crystal & symmetry & case & method & remark & result & measured \\
\hline
triclinic Li$_2$CoW$_2$O$_8$ & P$\bar{1}$ & temp. 300 K & r2SCAN+U & - & frequency below which phonons contribute 50% of κ$_L$ in 100 nm grains 76 cm^-1; frequency below which phonons contribute 90% of κ$_L$ in 100 nm grains 314 cm^-1 & - \\
orthorhombic SrCa$_2$WN$_4$ & Pbca & - & r2SCAN & - & effective mass of electrons along the crystallographic a axis 0.88 m₀; effective electron mass in the c direction 1.6 m₀; electron effective mass along the b axis 3.5 m₀ & - \\
Magnéli phase V$_4$O$_7$ & - & - & r2SCAN+U & - & bulk elastic modulus 217 GPa & - \\
orthorhombic Fe$_2$IrSi & Immm & - & r2SCAN & - & shortest Fe–Fe bond length 2.48 angstrom; Ir–Si nearest-neighbor distance 2.48 angstrom & - \\
tetragonal Ni$_5$ZnTe & P4/mmm & - & r2SCAN & - & resistivity × MFP, worst axis 30.6 ×10⁻¹⁶ Ω m² & - \\
hexagonal TaAu$_3$ & P$\bar{6}$m2 & - & r2SCAN & - & unscreened free-carrier plasma energy ħω_p 5.65 eV; minimum unscreened plasma energy over polarizations 4.61 eV; lowest-energy plasmon 12.01 eV; LSPR quality factor −ε′/ε″ (λ = 633 nm) 0.62; absorptance averaged over the solar spectrum in the opaque limit 35 %; T$_{lum}$ (film thickness 10 nm) 22 % & - \\
monoclinic RbTmP$_4$O$_{12}$ & P2$_1$/c & Tm-on-Rb antisite defect (Tm$_\text{Rb}$), optimal growth conditions for forming the defect & r2SCAN with HSE06 band edges & further charges may be stable & energy of formation for net charge +2 with the electron chemical potential at the VBM -4.49 eV; energy of formation for net charge +1 with the electron chemical potential at the VBM 0.35 eV; energy of formation for net charge 0 with the electron chemical potential at the VBM 7.78 eV & - \\
orthorhombic ordered Zr$_{0.5}$Hf$_{0.5}$O$_2$ & Pmmm & - & PBEsol & - & electron effective mass m* 0.75 m₀ & - \\
tetragonal LaAuZnGe$_2$ & I$\bar{4}$m2 & - & r2SCAN & - & small-sphere absorption in water over the 400–700 nm range 12 μm²/μm³; small-sphere absorption in water over the 700–1350 nm range 5.2 μm²/μm³ & - \\
SrScPt2Zn2 & P-3m1 & - & r2SCAN & metallic, and in good metals electrons carry most of the heat & K/G 3.56; longitudinal wave velocity 3.50 km/s; transverse sound velocity 1.58 km/s; Debye velocity 1.78 km/s; T$_D$ 194 K; minimum lattice thermal conductivity κ$_{min}$ 0.49 W/mK & - \\
monoclinic Li$_2$ZnSiSe$_2$Te$_2$ & C2 & - & rMGGAC & - & hole effective mass m$_h$* harmonically averaged over directions 1.071 m₀ & - \\
hexagonal LaNi$_2$Pd$_3$ & P6/mmm & - & r2SCAN & - & Curie temperature (Tc) 217 K; T$_{MF}$ 248 K; Weiss constant θ 248 K; magnon bandwidth 253 meV & - \\
Tl2Mn2TiTe6 & C2/m & - & r2SCAN+rVV10 & - & 6s orbital population per Tl atom (occupied states) 1.8; thallium 6s band centre (filled states only, Fermi level at zero) -5.26 eV; 6p orbital population per Tl atom (occupied states) 1.2; 3d orbital population per Mn atom (occupied states) 5.4; manganese 3d band centre (filled states only, Fermi level at zero) -3.44 eV; 3d orbital population per Ti atom (occupied states) 2.7 & - \\
orthorhombic Ca$_2$CdP$_2$ & Cmc2$_1$ & hole transport & r2SCAN with spin–orbit coupling & - & Seebeck coefficient S at T = 900 K and doping concentration 1e+18 cm⁻³ 648 uV/K; Seebeck coefficient S at T = 900 K and doping concentration 1e+19 cm⁻³ 451 uV/K; Seebeck coefficient S at T = 900 K and doping concentration 1e+20 cm⁻³ 268 uV/K; Seebeck coefficient S at T = 900 K and doping concentration 1e+21 cm⁻³ 131 uV/K & - \\
Li3MnRuO6 & C2 & - & r2SCAN+U & - & hole eff. mass (3° from [10$\bar{1}$]) 2.8 m₀; hole eff. mass (2° from [101]) 5.8 m₀; m*$_h$,b 6.7 m₀ & - \\
triclinic EuHP$_4$O$_{12}$ & P$\bar{1}$ & - & r2SCAN & - & stiffness coefficient c$_{11}$ 103 GPa; stiffness coefficient c$_{12}$ 26.4 GPa; stiffness coefficient c$_{13}$ -3.3 GPa; stiffness coefficient c$_{22}$ 109 GPa; stiffness coefficient c$_{23}$ 12.9 GPa; stiffness coefficient c$_{33}$ 63.3 GPa & - \\
monoclinic SrFe$_2$O$_4$ & P2$_1$/c & - & r2SCAN & - & formation energy per atom -2.1 eV atom⁻¹ & - \\
orthorhombic PdAu$_2$Ga$_6$ & Immm & - & r2SCAN & - & reflectivity at 450 nm 68 %; reflectivity at 550 nm 55 %; reflectivity at 633 nm 62 %; reflectivity at 650 nm 65 % & - \\
Nb$_7$Co$_6$ μ phase & - & - & PBEsol & - & DOS near E$_F$ (about ±0.4 eV) 1.074 states/eV per atom & - \\
La4CoBi & C2/c & - & r2SCAN & - & resistivity × MFP, worst axis 60.6 ×10⁻¹⁶ Ω m² & - \\
tetragonal Rh$_2$PdZn$_3$ & P4/mmm & under 4 GPa & PET-OMAD-S (machine-learned potential) & - & min. optical phonon freq. at Γ (imag. as negative) 110.3 cm^-1 & - \\
tetragonal PtVO$_4$ & I4$_1$md & - & r2SCAN and HSE06 & signs depend on the cell's orientation & e$_{15}$ component of the piezoelectric stress tensor 0.11 C/m²; e$_{31}$ component of the piezoelectric stress tensor -0.32 C/m²; e$_{33}$ component of the piezoelectric stress tensor 0.58 C/m² & - \\
Co2TaN3 & C2/m & - & PBEsol & - & DOS near E$_F$ (about ±0.4 eV) 0.607 states/eV per atom; arithmetic mean of the Voigt and Reuss shear moduli 97.34 GPa; isotropic Young's modulus in the Voigt–Reuss–Hill (VRH) scheme 264.9 GPa; Voigt-Reuss-Hill Poisson ratio ν$_{VRH}$ 0.361; aggregate compressional wave velocity V$_P$ 6.431 km/s; polycrystalline shear wave velocity 3.002 km/s & - \\
cubic Cs$_2$PaUO$_6$ & Fm$\bar{3}$m & - & r2SCAN & - & E$_{hull}$ 3 meV/atom; atomization energy per atom 6.23 eV atom⁻¹; calculated density 8.06 g/cm3; formation enthalpy with spin-orbit coupling -3.224 eV atom⁻¹ & - \\
orthorhombic La$_2$Ir$_3$Al$_9$ & Cmcm & - & r2SCAN & - & formation energy per atom -0.9 eV atom⁻¹ & - \\
rhombohedral Ba$_2$NdSbO$_6$ & R$\bar{3}$ & vacancy on the Nd sublattice (V$_\text{Nd}$), optimal growth conditions for forming the defect & r2SCAN with HSE06 band edges & - & energy of formation for net charge +1 with the electron chemical potential at the VBM 2.80 eV; energy of formation for net charge 0 with the electron chemical potential at the VBM 4.18 eV; energy of formation for net charge -3 with the electron chemical potential at the VBM 8.31 eV & - \\
orthorhombic Na$_2$W$_2$O$_7$ & Cmce & - & revPBE & - & a-axis lattice constant 7.330 angstrom; unit-cell edge length b 12.381 angstrom; unit-cell parameter c 15.351 angstrom & a = 7.216, b = 11.899, c = 14.716 Å (diffraction, on the paper's own axes) \\
tetragonal Ga$_6$PAs$_5$ & P$\bar{4}$m2 & - & r2SCAN & doubtful & κ$_{ph}$ ∥ c at 300 K 24.96 W/mK & - \\
R3m InSe(0001)/Fm$\bar{3}$m SrO(100) interface & - & - & r2SCAN+rVV10 & - & work per unit area to separate the interface into two free surfaces 0.35 J/m²; d$_{min}$ (film–substrate) 3.32 angstrom; interface dipole Δ 0.81 eV & - \\
monoclinic K$_2$PbSeS & P2$_1$/m & - & r2SCAN+rVV10 & - & zz component of the Pb electric-field-gradient tensor in its principal axis system -32.1 ×10²¹ V/m²; η of the EFG at Pb 0.14; zz component of the Se electric-field-gradient tensor in its principal axis system -15.3 ×10²¹ V/m²; η of the EFG at Se 0.55; zz component of the S electric-field-gradient tensor in its principal axis system 10.4 ×10²¹ V/m²; η of the EFG at S 0.17 & - \\
orthorhombic NbZnAl & Amm2 & - & r2SCAN & - & stiffness coefficient c$_{44}$ 114 GPa; stiffness coefficient c$_{55}$ 110 GPa; stiffness coefficient c$_{66}$ 112 GPa & - \\
Fd$\bar{3}$m LaPt$_2$(100)/P4/nmm BiOI(001) interface & - & - & r2SCAN+rVV10 & - & d$_{min}$ (film–substrate) 3.30 angstrom & - \\